When Zr5Rh in Cmcm is calculated with r²SCAN, the density ρ is 7.11 g/cm3, the energy above the convex hull of competing phases is 37 meV/atom, the E_coh per atom is 5.91 eV atom⁻¹ and the density of states at the Fermi level is 1.07 per eV per atom. When hR6-calcium disilicide is calculated with r²SCAN, the density ρ is 2.44 g/cm3, the energy above the convex hull of competing phases is -16 meV/atom, the E_coh per atom is 4.24 eV atom⁻¹ and the density of states at the Fermi level is 0.15 per eV per atom. In experiments on it, the density is 2.5 g/cm³ (C12). We ran r²SCAN on LaNi2ZnAl4 in Immm and found that its density ρ is 5.29 g/cm3, its energy above the convex hull of competing phases is 34 meV/atom, its E_coh per atom is 4.21 eV atom⁻¹ and its density of states at the Fermi level is 0.36 per eV per atom. When Re9C2N in P-62m is calculated with r²SCAN, the density ρ is 19.29 g/cm3, the average nearest-neighbor distance ⟨d_NN⟩ is 2.286 Å, the lattice constant a is 4.899 Å, the lattice constant c is 7.101 Å, the mean interatomic distance between nitrogen and its 6 nearest neighbouring atoms is 2.151 Å and the mean interatomic distance between carbon and its 6 nearest neighbouring atoms is 2.146 Å. When Nb3SnS8 in P-3m1 is calculated with r2SCAN+D3(BJ), the density ρ is 4.327 g/cm3, the average nearest-neighbor distance ⟨d_NN⟩ is 2.484 Å, the lattice constant a is 7.107 Å, the lattice constant c is 5.737 Å, the mean interatomic distance between tin and its 6 nearest neighbouring atoms is 2.578 Å and the mean interatomic distance between niobium and its 6 nearest neighbouring atoms is 2.482 Å. We ran r2SCAN+rVV10 on non-crystalline 37Ta2O5-34.2HfO2-8.2TiO2-20.5TeO2 (mol%) (remark: a learned potential made the glass) and found that its density ρ is 7.346 g/cm3, its tensile modulus is 89.802 GPa, its mean cation coordination number is 5.569, its mean bond length is 2.001 Å and its formation energy relative to the pure elements is -2.929 eV atom⁻¹. When GaOF in Pmn21 is calculated with r²SCAN, the density ρ is 5.53 g/cm3, the energy above the convex hull of competing phases is 37 meV/atom and the E_coh per atom is 4.60 eV atom⁻¹. When BaNi2Cl6 in P-1 is calculated with r2SCAN+U, the density ρ is 3.27 g/cm3 and the energy above the convex hull of competing phases is 48 meV/atom. We ran r²SCAN on Mn6GeSi in P4/mmm and found that its density ρ is 7.19 g/cm3, its energy above the convex hull of competing phases is 0 meV/atom, its E_coh per atom is 3.71 eV atom⁻¹ and its density of states at the Fermi level is 0.43 per eV per atom. We ran r2SCAN+rVV10 on Cs2CuNbSe4 in Fddd and found that its density ρ is 4.65 g/cm3, its energy above the convex hull of competing phases is -16 meV/atom and its E_coh per atom is 4.06 eV atom⁻¹. When Ti8C7 in Fm-3m is calculated with r²SCAN, the density ρ is 4.80 g/cm3, the energy above the convex hull of competing phases is 29 meV/atom, the E_coh per atom is 7.01 eV atom⁻¹ and the density of states at the Fermi level is 0.11 per eV per atom. When hcp yttrium is calculated with r²SCAN, the density ρ is 4.402 g/cm3, the average nearest-neighbor distance ⟨d_NN⟩ is 3.558 Å, the lattice constant a is 3.685 Å, the lattice constant c is 5.703 Å and the mean interatomic distance between yttrium and its 12 nearest neighbouring atoms is 3.621 Å. Measurements on it find a density of 4.47 g/cm³ (hcp, 293 K) and a = 3.647 Å.